Calculated properties

DFT-LDA run on LaNa2O6I (R-3) (remark: doubtful: it includes the strain energy of another functional's geometry) finished: ΔEf = -1.67 eV per atom
GGA-PBEsol run on SnZnNb4C2 (P-6m2), neutral C vacancy, 32-atom supercell finished: density of states within about 0.4 eV of the Fermi energy = 0.573 states/eV per atom
DFT-LDA run on TaNiP (P-6m2) finished: cell volume per atom = 12.7 A^3/atom
HSE run on pyrite-type MnS2 finished: theoretical energy band gap = 2.34 eV [measured: band gap 2.0 eV (approximate value quoted from Zhou et al.)]
r²SCAN+U+rVV10 shifted to the HSE06 gap run on MnAg2Cl6 (R-3) finished: theoretical absorption onset energy minus bandgap = 0.25 eV, photon energy at which the direct absorption coefficient reaches 10 μm⁻¹ = 1.77 eV, direct absorption coefficient at 589 nm = 18 per μm, photovoltaic efficiency limit of a 0.5 μm film from direct optical transitions = 24.5 %
r²SCAN shifted to the HSE06 gap run on GaHg2AgS4 (I-42m) finished: RI at 589 nm (polarization ⊥ c) = 2.81, refractive index along the c axis at 589 nm = 2.75
HSE06+D3 run on AgNCO (P21/m), -3% [100] uniaxial strain finished: theoretical minimum vertical band gap = 4.687 eV
HSE run on CdHg2Te3 (P-3m1), in the unit cell of Hg2ZnTe3 finished: theoretical energy band gap = 0.00 eV
r²SCAN+rVV10 run on Bi2SnIn5 (Pbam) finished: density of states at the Fermi level with spin-orbit coupling = 0.47 per eV per atom
HSEsol run on CsCN3 (P-1) finished: magnetization M = 0.00 μB/atom
r²SCAN+U+rVV10 run on CuLiCl4 (P21/c) finished: cell volume per atom = 20.2 A^3/atom
HSE run on NaPH (P1) finished: theoretical energy band gap = 2.82 eV
r²SCAN run on Pd2B (C2/m), on the lattice of Ni2B finished: electron-phonon resistivity at 300 K = 4.1 μΩ cm
HSE run on FePbAg2F8 (P2/m) finished: theoretical energy band gap = 0.76 eV
rVV10 run on Nb2SnSe6 (P-3m1) finished: softest optical mode frequency at q = 0 (negative if unstable) = 21.45 cm⁻¹
r²SCAN+rVV10 run on GeB4Se4 (I-4) finished: crystallographic density Dx = 5.12 g/cc, decomposition energy ΔEd (compound minus competing phases) = 192 meV/atom, cohesive energy = 4.50 eV per atom
r²SCAN+U+rVV10 run on WCl3 (P1) finished: electron DOS effective mass = 7.6 m_e, effective density of states in the conduction band at room temperature = 5.3e+20 cm⁻³, E(next same-spin CB) − E(lowest CB) = 0.60 eV, separation between Ec↑ and Ec↓ = 0.03 eV, effective mass of holes = 3.3 m_e, hole DOS mass mdh = 2.3 m_e
r²SCAN+rVV10 run on ZrGe2(010) deposited on Ca4Al6O13(100) (remark: this method failed a lab check: work of separation) finished: interfacial work of separation = 1.12 J/m2
r²SCAN run on LaYCu2O2Te2 (P4mm) (remark: without LO-TO splitting) finished: highest-frequency Γ mode without LO–TO splitting = 443 cm⁻¹
HSE run on hexagonal antiperovskite Ba3NSb (P63/mmc) finished: ΔEf = -0.95 eV per atom
r²SCAN run on FeDy2C4 (Ibam) (remark: metallic, and in good metals electrons carry most of the heat) finished: B/G = 2.20, longitudinal acoustic velocity = 5.60 km/s, sound velocity vT (shear mode) = 2.98 km/s, average elastic wave velocity vm = 3.33 km/s, Debye temperature = 424 K, κ_min = 1.2 W/(m·K)
r²SCAN+rVV10 with HSE06 band edges run on stibnite Sb2S3 (Pnma), Sb vacancy, site 4c at 0.03 0.25 0.17 finished: (3+/2+) defect level above the top of the valence band = 0.15 eV, (3+/2+) defect level below the bottom of the conduction band = 1.68 eV, (2+/1+) defect level above the top of the valence band = 0.27 eV, (2+/1+) defect level below the bottom of the conduction band = 1.56 eV, (1+/3-) defect level above the top of the valence band = 0.73 eV, (1+/3-) defect level below the bottom of the conduction band = 1.09 eV
r²SCAN run on Sc5NiIn4 (P4/mmm) finished: ΔEf = -0.54 eV per atom
r²SCAN run on Al4Sc3Si2 (P-62m) finished: K0 = 97 GPa
HSE run on Mg2TiO4 (P4122), interstitial Mg (remark: further charges may be stable) finished: (2+/1+) defect level above the top of the valence band = 4.20 eV, (2+/1+) defect level below the bottom of the conduction band = 1.03 eV
PET-OMAD-S (machine-learned potential) run on AlWSe4 (Cmmm) finished: softest optical mode frequency at q = 0 (negative if unstable) = -30.20 cm⁻¹
r²SCAN run on WO3 (P63cm) finished: conduction-band effective mass = 0.91 m_e [measured: WO3 (P21/c): electron mass 0.9 m_e (298 K, approximate value)]
r²SCAN run on GaV3 (P4/mmm) finished: ħω_p = 2.56 eV, rms band velocity at the Fermi level = 2.44 ×10⁵ m/s, ρλ = 20.1 ×10⁻¹⁶ Ω m², minimum unscreened plasma frequency = 2.29 eV, max. plasma freq. = 3.04 eV, product of resistivity and electron mean free path along the most favourable axis = 13.6 ×10⁻¹⁶ Ω m²
r²SCAN+rVV10 run on delta-GaSe finished: phonon cutoff frequency = 310 cm⁻¹, mean vibrational frequency = 163 cm⁻¹, first-moment Debye temperature = 313 K, width of the widest forbidden frequency range between phonon bands = 45 cm⁻¹, vibrational energy at 0 K = 30.4 meV/atom, mass-specific isochoric heat capacity at 298 K = 0.315 kJ/(kg K) [measured: GaSe (hexagonal, P63/mmc): Debye temperature 190 K (0 K)]
r²SCAN+rVV10 with HSE06 band edges run on I4/mmm Ba2SnO4(001) on C2/c V2Se9(110) finished: valence band step from V2Se9 to Ba2SnO4 = -0.44 eV, conduction band step from V2Se9 to Ba2SnO4 = 2.45 eV
RPA@r²SCAN run on TaV (Cmmm) finished: ΔEf = 0.07 eV per atom
r²SCAN+U run on Ti3Fe8O16 (P-1) finished: maximum local magnetic moment = 3.90 μB, spontaneous magnetization = 0.61 T, ferromagnetic stabilization energy relative to the lowest competing magnetic order = -36 meV per magnetic atom